Benchmark for CdAg (Pm-3m)

Entropy at 300 K. Calculations give 93.6 J/(K mol CdAg) with DFT (PBEsol). Experiment gives 98.3 J/(mol K) (standard entropy, 298 K).

Formation energy. Calculations give -0.077 eV/atom with DFT-LDA, -0.062 eV/atom with SevenNet-l3i5 (machine-learned potential), -0.078 eV/atom with DFT (PBEsol), -0.063 eV/atom with MACE-MPA-0 (machine-learned potential), -0.054 eV/atom with optB88-vdW, -0.049 eV/atom with SevenNet-0 (machine-learned potential), -0.065 eV/atom with r2SCAN meta-GGA, -0.062 eV/atom with DFT (PBE), -0.075 eV/atom with PET-OMAD-S (machine-learned potential), -0.073 eV/atom with r²SCAN+rVV10, -0.036 eV/atom with LAK and -0.068 eV/atom with PET-MAD-S 1.6 (machine-learned potential). Measurements give -10.9 kJ/mol, or -0.0565 eV/atom (formation enthalpy, 298 K), -18 kJ/mol, or -0.093 eV/atom (formation enthalpy) and -10.9 kJ/mol, or -0.0564 eV/atom (formation enthalpy, 298 K).

Band gap. Calculations give 0.00 eV with DFT (PBEsol), 0.00 eV with PBEsol+D3(BJ), 0.00 eV with rSCAN, 0.00 eV with r²SCAN+rVV10, 0.00 eV with TPSS, 0.00 eV with PBE+D3(BJ), 0.00 eV with r2SCAN meta-GGA, 0.00 eV with AM05, 0.00 eV with DFT-LDA, 0.00 eV with optB88-vdW, 0.00 eV with LAK, 0.00 eV with DFT (PBE), 0.00 eV with RPBE and 0.00 eV with rev-vdW-DF2. Measurements give 0 eV (metallic, no gap).

Lattice constant a. Calculations give 3.308 Å with DFT (PBEsol), 3.27 Å with DFT-LDA, 3.39 Å with DFT (PBE) and 3.348 Å with r2SCAN meta-GGA. Experiment gives 3.33 Å (β', B2, phase below 210 °C).

Thermal expansion at 300 K. Calculations give 21.32 10⁻⁶/K with DFT (PBEsol). Measurements give 20 10⁻⁶/K (293 K).

Volume. Calculations give 17.12 Å³/atom with PBEsol+D3(BJ), 18.37 Å³/atom with PBE+D3(BJ), 19.52 Å³/atom with PET-OMat-S (machine-learned potential), 18.1 Å³/atom with DFT (PBEsol), 18.71 Å³/atom with r2SCAN meta-GGA, 19.66 Å³/atom with SevenNet-0 (machine-learned potential), 19.38 Å³/atom with MACE-MPA-0 (machine-learned potential), 18.17 Å³/atom with WC, 19.41 Å³/atom with DFT (PBE), 19.56 Å³/atom with CHGNet 0.3.0 (machine-learned potential), 18.25 Å³/atom with r²SCAN+D3(BJ), 17.48 Å³/atom with DFT-LDA, 20.43 Å³/atom with RPBE and 18.33 Å³/atom with r²SCAN+rVV10. Experiment gives 18.46 Å³/atom (diffraction).